First-principles data

In experiments on Al3Ni2 (P-3m1), the Young's modulus is 229 GPa (nanoindentation). According to r2SCAN meta-GGA, delta-Al<sub>3</sub>Ni<sub>2</sub> (space group P-3m1) has a modulus of rigidity (G) of 100 GPa and a modulus of elasticity of 244 GPa.

At the r2SCAN meta-GGA level, Au<sub>3</sub>Mg<sub>2</sub>Pd<sub>2</sub> (space group C2/m) shows a modulus of rigidity (G) of 37.8 GPa, a modulus of elasticity of 103 GPa, a Poisson ratio of 0.36, a volumetric mass density of 12.2 g/cc, a B of 127 GPa and an elastic anisotropy index Aᵁ of 0.96.

At the r2SCAN meta-GGA level, Fe2Rh4InAl (space group P4/mmm) shows a modulus of rigidity (G) of 91.3 GPa, a modulus of elasticity of 238 GPa, a Poisson ratio of 0.30, a volumetric mass density of 9.77 g/cc, a B of 202 GPa and an elastic anisotropy index Aᵁ of 0.55.

According to r²SCAN+rVV10, C<sub>6</sub>H<sub>18</sub>I<sub>6</sub>N<sub>2</sub>Pb (space group P2<sub>1</sub>/c) has a modulus of rigidity (G) of 5.4 GPa, a modulus of elasticity of 14.3 GPa, a Poisson ratio of 0.33, a volumetric mass density of 3.46 g/cc, a B of 13.8 GPa and an elastic anisotropy index Aᵁ of 1.3.